Ca<sub>3</sub>Ni<sub>6</sub>Cu<sub>2</sub>Al [R-3m] was studied in DFT (r2SCAN), where its V/N equals 15 Å^3/atom.
Li<sub>2</sub>TlRhO<sub>4</sub> [P2/m] was studied in DFT (r2SCAN), where its V/N equals 11 Å^3/atom.
Within hybrid DFT (HSE06), Ce2Mn2SiGe [P4mm] is found to have a V/N of 19 Å^3/atom.
As measured, FeNi (P4/mmm) has a volume of 11.49 Å³/atom (diffraction). Within DFT (r2SCAN), FeNi [P-6m2] is found to have a V/N of 11 Å^3/atom.
Measurements on unstrained ZrTe (P-6m2) find a volume of 23.63 Å³/atom (diffraction). Within PET-OMAD-S (machine-learned potential), WC-type zirconium monotelluride (-2.4% [11-20] uniaxial strain) is found to have a V/N of 23 Å^3/atom.
Within rev-vdW-DF2, CuZrF<sub>6</sub> (copper(II) hexafluorozirconate) [R-3] is found to have a V/N of 14 Å^3/atom.
FeAlCrO4 [Imma] was studied in hybrid DFT (HSE06), where its V/N equals 10 Å^3/atom.
Within DFT (r2SCAN), WTeO6 [P6/mmm] (-1.2% biaxial strain in the (11-20) plane) is found to have a V/N of 14 Å^3/atom.